fcc Au: theory against experiment

### Debye temperature
| source | value | notes |
|---|---|---|
| HSE | 146 K | calculated |
| GGA-PBE | 132.4 K | calculated |
| PET-OMAD-S (machine-learned potential) | 126 K | calculated |
| rVV10 | 124 K | calculated |
| r²SCAN | 130.6 K | calculated |
| rSCAN | 138 K | calculated |
| PBE+rVV10L | 138.9 K | calculated |
| BEEF-vdW | 126 K | calculated |
| r2SCANh | 132 K | calculated |
| MACE-MPA-0 (machine-learned potential) | 133.8 K | calculated |
| GGA-PBEsol | 147.9 K | calculated |
| OFR2 | 131 K | calculated |
| revPBE | 124.5 K | calculated |
| LDA | 150.8 K | calculated |
| experiment | 165 K | fcc |

### Mean speed of sound
| source | value | notes |
|---|---|---|
| r²SCAN | 1.13 km/s | calculated |
| experiment | 1.362 km/s | Debye average of CRC Handbook measured speeds |

### Resistivity at 300 K
| source | value | notes |
|---|---|---|
| r²SCAN | 2.886 μΩ cm | calculated |
| GGA-PBEsol | 2.406 μΩ cm | calculated |
| PBEsol + spin-orbit coupling | 2.9 μΩ cm | calculated |
| experiment | 2.2 μΩ cm | bulk value |
| experiment | 2.4 μΩ cm | bulk value |
| experiment | 2.3 μΩ cm | 298 K |
| experiment | 2.35 μΩ cm | bulk |

### Band gap
| source | value | notes |
|---|---|---|
| LDA (VWN) | 0.00 eV | calculated |
| r²SCAN | 0.00 eV | calculated |
| GGA-PBEsol | 0.00 eV | calculated |
| SCAN | 0.00 eV | calculated |
| LDA (VWN)+SOC | 0.00 eV | calculated |
| PW91+SOC | 0.00 eV | calculated |
| GW (G0W0@PBE) | 0.00 eV | calculated |
| r2SCAN-L | 0.00 eV | calculated |
| RPBE | 0.00 eV | calculated |
| HSE | 0.00 eV | calculated |
| WC | 0.00 eV | calculated |
| PBE+D4 | 0.00 eV | calculated |
| RPBE+D3 | 0.00 eV | calculated |
| HSE12s | 0.00 eV | calculated |
| experiment | 0 eV | a metal, no gap |

### Longitudinal speed of sound
| source | value | notes |
|---|---|---|
| revPBE+D3 | 3.3 km/s | calculated |
| LDA | 3.416 km/s | calculated |
| PET-OMAD-S (machine-learned potential) | 3.089 km/s | calculated |
| PBE+D3(BJ) | 3.229 km/s | calculated |
| r2SCAN+rVV10 | 3.203 km/s | calculated |
| MACE-MPA-0 (machine-learned potential) | 2.985 km/s | calculated |
| optB88-vdW | 3.059 km/s | calculated |
| PBE+rVV10L | 3.123 km/s | calculated |
| GGA-PBE | 3.023 km/s | calculated |
| EAM (force field) | 3.253 km/s | calculated |
| GGA-PBEsol | 3.29 km/s | calculated |
| vdW-DF-cx | 3.25 km/s | calculated |
| SevenNet-0 (machine-learned potential) | 2.84 km/s | calculated |
| r²SCAN | 3.107 km/s | calculated |
| experiment | 3240 m/s, or 3.24 km/s | 293 K, hard-drawn |

### Grüneisen parameter at 300 K
| source | value | notes |
|---|---|---|
| GGA-PBEsol | 3.174 | calculated |
| PET-OMAD-S (machine-learned potential) | 3.373 | calculated |
| r²SCAN | 3.568 | calculated |
| LDA | 3.183 | calculated |
| GGA-PBE | 3.402 | calculated |
| experiment | 3.04 | from cV/beta extrapolated to 0 K |

### Electron-phonon coupling
| source | value | notes |
|---|---|---|
| r²SCAN | 0.21 | calculated |
| GGA-PBEsol | 0.166 | calculated |
| Eliashberg theory (on r2SCAN's linear response, with PBEsol's spin-orbit correction) | 0.23 | calculated |
| PBEsol + spin-orbit coupling | 0.19 | calculated |
| experiment | 0.13 | femtosecond pump-probe reflectivity |

### Entropy at 300 K
| source | value | notes |
|---|---|---|
| LDA | 47.05 J/(K mol Au) | calculated |
| GGA-PBEsol | 48 J/(K mol Au) | calculated |
| GGA-PBE | 51 J/(K mol Au) | calculated |
| PET-OMAD-S (machine-learned potential) | 48.52 J/(K mol Au) | calculated |
| r²SCAN | 50.38 J/(K mol Au) | calculated |
| experiment | 48 J/(mol K) | standard entropy, cubic, 298.15 K |
| experiment | 11.32 cal/(mol K) | standard entropy, 298.16 K, calorimetry |
| experiment | 47.4 J/(mol K) | standard entropy, fcc, 298 K |
| experiment | 11.4 cal/(mol K) | standard entropy, 298 K, third-law calorimetry |

### Transverse speed of sound
| source | value | notes |
|---|---|---|
| rev-vdW-DF2 | 1.048 km/s | calculated |
| PBE+D3 | 1.007 km/s | calculated |
| revPBE+D3 | 1.23 km/s | calculated |
| SCAN | 0.89 km/s | calculated |
| LDA | 1.135 km/s | calculated |
| TPSS | 1.199 km/s | calculated |
| GGA-PBEsol | 1.121 km/s | calculated |
| r²SCAN | 1.001 km/s | calculated |
| BLYP | 0.642 km/s | calculated |
| vdW-DF2 | 0.864 km/s | calculated |
| GGA-PBE | 1.023 km/s | calculated |
| LAK | 0.832 km/s | calculated |
| MACE-MPA-0 (machine-learned potential) | 1.038 km/s | calculated |
| r2SCAN+D3 | 1.07 km/s | calculated |
| experiment | 1.2 km/s | polycrystal, 295 K |
| experiment | 1220 m/s, or 1.22 km/s | - |
| experiment | 1190 m/s, or 1.19 km/s | fcc |

### Volume
| source | value | notes |
|---|---|---|
| PET-OMat-S (machine-learned potential) | 17.94 Å³/atom | calculated |
| LDA | 16.66 Å³/atom | calculated |
| HISS | 17.51 Å³/atom | calculated |
| GGA-PBE | 17.95 Å³/atom | calculated |
| vdW-DF3-opt2 | 17.48 Å³/atom | calculated |
| PBE0 | 17.59 Å³/atom | calculated |
| HSE | 17.56 Å³/atom | calculated |
| GAM | 18.83 Å³/atom | calculated |
| BLYP | 19.43 Å³/atom | calculated |
| CHGNet 0.3.0 (machine-learned potential) | 18.15 Å³/atom | calculated |
| r2SCAN+rVV10 | 17.35 Å³/atom | calculated |
| PBE+D4 | 17.29 Å³/atom | calculated |
| RPBE | 18.53 Å³/atom | calculated |
| MS1 | 16.88 Å³/atom | calculated |
| experiment | 16.88 Å³/atom | 293 K, diffraction |
| experiment | 16.96 Å³/atom | diffraction |